Calculated properties

We ran r2SCAN+rVV10 on monoclinic C19H13N5O2 in Cc and found that its hull distance is 250 meV/atom, its E_coh is 5.34 eV per atom and its ρ is 1.44 g cm⁻³.
We ran r2SCAN on orthorhombic Ag2GeS3 in Cmc21 and found that its hull distance is 5 meV/atom, its E_coh is 3.38 eV per atom and its ρ is 4.76 g cm⁻³. Experiment gives it a density of 4.828 g/cm³ (orthorhombic, calculated from lattice parameters, X-ray).
We ran r2SCAN+rVV10 on monoclinic MgSn2Se4 in C2 and found that its hull distance is 130 meV/atom, its E_coh is 3.41 eV per atom, its ρ is 4.66 g cm⁻³ and its formation enthalpy with spin-orbit coupling is -0.613 eV per atom.
We ran r2SCAN+rVV10 on rhombohedral Bi2Se3 in R-3c and found that its hull distance is 76 meV/atom, its E_coh is 3.00 eV per atom, its ρ is 7.03 g cm⁻³ and its formation enthalpy with spin-orbit coupling is -0.251 eV per atom. When Bi2Se3 (R-3m) is measured, the cohesive energy is 2.62 eV per atom (heats of formation) and the formation enthalpy is -33.5 kcal/mol (298 K, high-temperature calorimetry). When Bi2Se3 (paraguanajuatite, R-3m) is measured, the density is 7.68 g/cm³ (single crystal).
When orthorhombic KAlBr4 in Pnna is calculated with r2SCAN+rVV10, the hull distance is 0.0 meV/atom, the E_coh is 3.34 eV per atom and the ρ is 3.29 g cm⁻³.
When trigonal ZnPtTeO6 in P-31c is calculated with r2SCAN, the hull distance is 9 meV/atom, the E_coh is 3.99 eV per atom, the ρ is 7.91 g cm⁻³ and the formation enthalpy with spin-orbit coupling is -1.049 eV per atom.
When Ba(NH3)2Br2 in R-3m is calculated with r2SCAN+rVV10, the hull distance is 0.0 meV/atom, the E_coh is 3.60 eV per atom and the ρ is 3.53 g cm⁻³.
We ran r2SCAN on hexagonal Pr2O3 (remark: 4f levels left out) and found that its hull distance is 0.0 meV/atom and its ρ is 6.85 g cm⁻³. Experimentally, Pr2O3 (P-3m1) has a density of 6.88 g/cm³ (trigonal).
We ran r2SCAN on monoclinic Pb2TiO(SeO3)2ClF in P21 and found that its hull distance is 0.0 meV/atom, its E_coh is 4.40 eV per atom, its ρ is 5.79 g cm⁻³ and its formation enthalpy with spin-orbit coupling is -1.676 eV per atom. Measurements on Pb2TiO(SeO3)2ClF (P21) find a density of 5.867 g/cm³ (monoclinic, calculated from X-ray cell).
When NbSb3O8 in Pc is calculated with r2SCAN, the hull distance is 3 meV/atom, the E_coh is 4.96 eV per atom, the ρ is 6.08 g cm⁻³ and the formation enthalpy with spin-orbit coupling is -1.887 eV per atom.
We ran r2SCAN on cubic Gd3In5O12 in Ia-3d and found that its hull distance is 82 meV/atom, its E_coh is 5.38 eV per atom and its ρ is 7.33 g cm⁻³.
We ran r2SCAN+rVV10 on monoclinic Pu2OBr3 in C2/m and found that its hull distance is 11 meV/atom, its E_coh is 4.81 eV per atom, its ρ is 7.90 g cm⁻³ and its formation enthalpy with spin-orbit coupling is -2.307 eV per atom.
We ran r2SCAN+U on triclinic CuMgMn4O8 in P1 and found that its hull distance is 36 meV/atom and its ρ is 4.78 g cm⁻³.
We ran r2SCAN+rVV10 on monoclinic C3H5ClN4O4 in P21/c and found that its hull distance is 629 meV/atom, its E_coh is 4.08 eV per atom and its ρ is 1.85 g cm⁻³.
When trigonal WMo2Br12 in P-31m is calculated with r2SCAN+U+rVV10, the hull distance is 2 meV/atom and the ρ is 5.04 g cm⁻³.
We ran r2SCAN on monoclinic KAg2SnF8 in P2/m and found that its hull distance is 54 meV/atom, its E_coh is 3.58 eV per atom, its ρ is 4.70 g cm⁻³ and its formation enthalpy with spin-orbit coupling is -2.172 eV per atom.
When cubic Fr2AgAsBr6 in Fm-3m is calculated with r2SCAN+rVV10, the hull distance is 0.0 meV/atom, the ρ is 5.66 g cm⁻³ and the formation enthalpy with spin-orbit coupling is -1.138 eV per atom.
We ran r2SCAN on Na3Np4O12 in C2/c and found that its hull distance is 55 meV/atom, its E_coh is 5.84 eV per atom, its ρ is 7.11 g cm⁻³ and its formation enthalpy with spin-orbit coupling is -2.994 eV per atom.
When monoclinic CdAsCl in P21/m is calculated with r2SCAN+rVV10, the hull distance is 77 meV/atom, the E_coh is 2.60 eV per atom and the ρ is 5.01 g cm⁻³.
We ran r2SCAN on monoclinic Ca2VN3 in C2/c and found that its hull distance is 0.0 meV/atom, its E_coh is 5.28 eV per atom and its ρ is 3.43 g cm⁻³.
When monoclinic KSb in P21/c is calculated with r2SCAN+rVV10, the hull distance is 0.0 meV/atom, the E_coh is 2.43 eV per atom, the ρ is 3.56 g cm⁻³ and the formation enthalpy with spin-orbit coupling is -0.570 eV per atom. Experiment gives KSb (P21/c) a density of 3.52 g/cm³ (X-ray) and a formation enthalpy of -83 kJ/mol (298 K, thermochemical tables).
When monoclinic K2TlPaSe4 in P2/m is calculated with r2SCAN+rVV10, the hull distance is 15 meV/atom, the E_coh is 4.11 eV per atom, the ρ is 5.50 g cm⁻³ and the formation enthalpy with spin-orbit coupling is -1.364 eV per atom.
We ran r2SCAN+rVV10 on C8H16CuN2O5 in Pmmn and found that its hull distance is 181 meV/atom, its E_coh is 4.38 eV per atom and its ρ is 1.90 g cm⁻³.
We ran r2SCAN on orthorhombic Ca3MgO4 in Cmmm and found that its hull distance is 85 meV/atom, its E_coh is 5.49 eV per atom and its ρ is 3.41 g cm⁻³.
We ran r2SCAN on trigonal Sr3ZnTa2O9 in P-3m1 and found that its hull distance is 0.0 meV/atom, its E_coh is 6.32 eV per atom, its ρ is 7.13 g cm⁻³ and its formation enthalpy with spin-orbit coupling is -3.095 eV per atom.
When cubic AcFeO3 in Pm-3m is calculated with r2SCAN+U, the hull distance is 9 meV/atom, the ρ is 8.71 g cm⁻³ and the formation enthalpy with spin-orbit coupling is -2.834 eV per atom.
When C18H10Cl2CuN4 in P-1 is calculated with r2SCAN+rVV10, the hull distance is 233 meV/atom, the E_coh is 5.41 eV per atom and the ρ is 1.83 g cm⁻³.
When orthorhombic CaBi2O4 in Fdd2 is calculated with r2SCAN, the hull distance is 135 meV/atom, the E_coh is 4.31 eV per atom, the ρ is 7.49 g cm⁻³ and the formation enthalpy with spin-orbit coupling is -1.620 eV per atom.
When orthorhombic Cd(NH2)I in Pmma is calculated with r2SCAN+rVV10, the hull distance is 11 meV/atom, the E_coh is 2.90 eV per atom, the ρ is 4.60 g cm⁻³ and the formation enthalpy with spin-orbit coupling is -0.445 eV per atom.
When cubic Cs2PaBr6 in Fm-3m is calculated with r2SCAN+rVV10, the hull distance is 0.0 meV/atom, the E_coh is 3.89 eV per atom, the ρ is 4.82 g cm⁻³ and the formation enthalpy with spin-orbit coupling is -1.960 eV per atom.
We ran r2SCAN on trigonal BaSrPuO6 in P312 and found that its hull distance is 162 meV/atom, its E_coh is 5.24 eV per atom, its ρ is 5.67 g cm⁻³ and its formation enthalpy with spin-orbit coupling is -2.648 eV per atom.
We ran r2SCAN+rVV10 on triclinic C12H12N8NiO in P-1 and found that its hull distance is 270 meV/atom, its E_coh is 4.89 eV per atom and its ρ is 1.61 g cm⁻³.